Computed values

formula  space group  system  functional  result  observed
LuMnO3  P63cm  -  PBEsol  lattice parameter a 5.951 Å; length of lattice vector c 11.368 Å  a = 6.038 Å (single crystal, 295 K, single-crystal X-ray diffraction)
Ca2SiS4  Ama2  -  r²SCAN  lattice parameter a 9.448 Å; b-axis length 9.845 Å; length of lattice vector c 6.836 Å; crystal density 2.470 g/cm^3; ⟨dNN⟩ 2.310 Å; mean S NN distance 2.131 Å  -
Al4SiC4  P63mc  -0.75% biaxial strain in the (0001) plane  HSE06  lattice parameter a 3.246 Å; length of lattice vector c 21.71 Å; crystal density 3.085 g/cm^3; ⟨dNN⟩ 1.930 Å; minimum first-shell coordination distance d_min of C 1.860 Å; longest C bond length in the first coordination shell 2.132 Å  unstrained Al4SiC4 (hexagonal, P63mc): density = 3.03 g/cm³; unstrained Al4SiC4 (hexagonal wurtzite-type Al4SiC4, P63mc): a = 3.281, c = 21.704 Å (single crystal, XRD and TEM)
ordered In0.4Ga0.4Al0.2P  #44  -  r²SCAN  lattice parameter a 3.979 Å; b-axis length 19.98 Å; length of lattice vector c 5.632 Å; crystal density 4.087 g/cm^3; ⟨dNN⟩ 2.396 Å  -
CuF6La  #166  -  PBEsol  lattice parameter a 6.984 Å; length of lattice vector c 6.727 Å; crystal density 5.548 g/cm^3; ⟨dNN⟩ 1.973 Å  -
CaCdHP  #186  -  PBEsol  lattice parameter a 4.198 Å; length of lattice vector c 9.604 Å; crystal density 4.180 g/cm^3; ⟨dNN⟩ 2.179 Å  -
C3Cr2Y2  #12  -2% biaxial strain in the (001) plane  r²SCAN  lattice parameter a 10.17 Å; b-axis length 3.311 Å; length of lattice vector c 5.644 Å; crystal density 5.767 g/cm^3; ⟨dNN⟩ 2.054 Å; minimum first-shell coordination distance d_min of C 1.854 Å  -
Al2B2CaO7  #155  at 2 GPa  r²SCAN  lattice parameter a 4.775 Å; length of lattice vector c 23.43 Å; crystal density 2.451 g/cm^3; ⟨dNN⟩ 1.527 Å  -
ordered CdS0.4Se0.6  #8  cadmium-site lithium (LiCd) (site 4 of 5), 1 in 15  r²SCAN  lattice parameter a 7.358 Å; b-axis length 4.246 Å; length of lattice vector c 17.52 Å; average bond length at the dopant site (4 nearest neighbors) 2.521 Å; change in cell volume per atom -1.263 %  -
Br2CaCl4SbTl  #5  -1.5% uniaxial strain along [001]  r²SCAN  lattice parameter a 7.231 Å; b-axis length 12.32 Å; length of lattice vector c 6.846 Å; crystal density 3.639 g/cm^3; ⟨dNN⟩ 2.768 Å; minimum first-shell coordination distance d_min of Sb 2.663 Å  -
Cs2KAt3  P-3m1  -  HSE06  lattice parameter a 5.477 Å; length of lattice vector c 13.53 Å; crystal density 4.418 g/cm^3; ⟨dNN⟩ 3.847 Å; average distance from K to its 6 nearest neighbors 3.729 Å  -
Ag2FH2IO  #4  fluorine-site chlorine (ClF), 1 in 4  r²SCAN  lattice parameter a 4.995 Å; b-axis length 7.887 Å; length of lattice vector c 6.262 Å; average bond length at the dopant site (2 nearest neighbors) 2.053 Å; change in cell volume per atom 7.843 %  -
BaI4O12Pd  #1  -  B3LYP  lattice parameter a 6.108 Å; b-axis length 7.584 Å; length of lattice vector c 8.348 Å; lattice angle α 105.39 °; beta 95.97 °; γ 112.06 °  -
K3Ni2ZnF9  P63/mmc  -  PBE+U  lattice parameter a 5.838 Å; length of lattice vector c 14.44 Å  -
c-O2Zr  -  -  vdW-DF-cx  lattice parameter a 5.076 Å  a = 5.07 Å (fluorite)
F6NaPdTl2  #139  -  r²SCAN  lattice parameter a 5.936 Å; length of lattice vector c 8.830 Å; crystal density 6.961 g/cm^3; ⟨dNN⟩ 2.236 Å  -